DFT results

orthorhombic CuLi5O8 (Amm2); GGA-PBE; density ρ 2.90 g/cm^3; energy relative to the most stable decomposition products 50 meV atom⁻¹; E_coh per atom 3.71 eV/atom; D(EF) 0.20 per eV per atom
KO3Br (R3m); r²SCAN; average electron effective mass 0.66 mₑ
tetragonal B2NP (P-4m2), +1% strain applied along the [001] axis; GGA-PBEsol; bulk modulus B0 226 GPa
orthorhombic S2Sn (Ibam); r²SCAN+rVV10; heat of formation -0.36 eV/atom [experiment: S2Sn (P-3m1): formation enthalpy -167 kJ/mol (298 K)]
monoclinic SSeW (C2/m), two-dimensional crystal, 2L; PBE+D3(BJ); cleavage energy Ecl 0.57 J/m²
Sr2Mg17 (R-3m); r²SCAN; solar absorptance of a flat surface 19 %; −ε′/ε″ (350 nm) 2.99; spectral reflectance at 350 nm 82 %; luminous transmittance in daylight (10 nm film) 24 %; difference in reflectivity between polarization directions at a wavelength of 350 nm 2 points; ωp,mid/ωp,max (principal values) 0.93
AsGa; GFN1-xTB (tight binding); volume per atom 24.1 Å3/atom [experiment: volume 22.59 Å³/atom (diffraction)]
trigonal SSr2 (P-3m1); GGA-PBE; net spin moment 0.00 μB per atom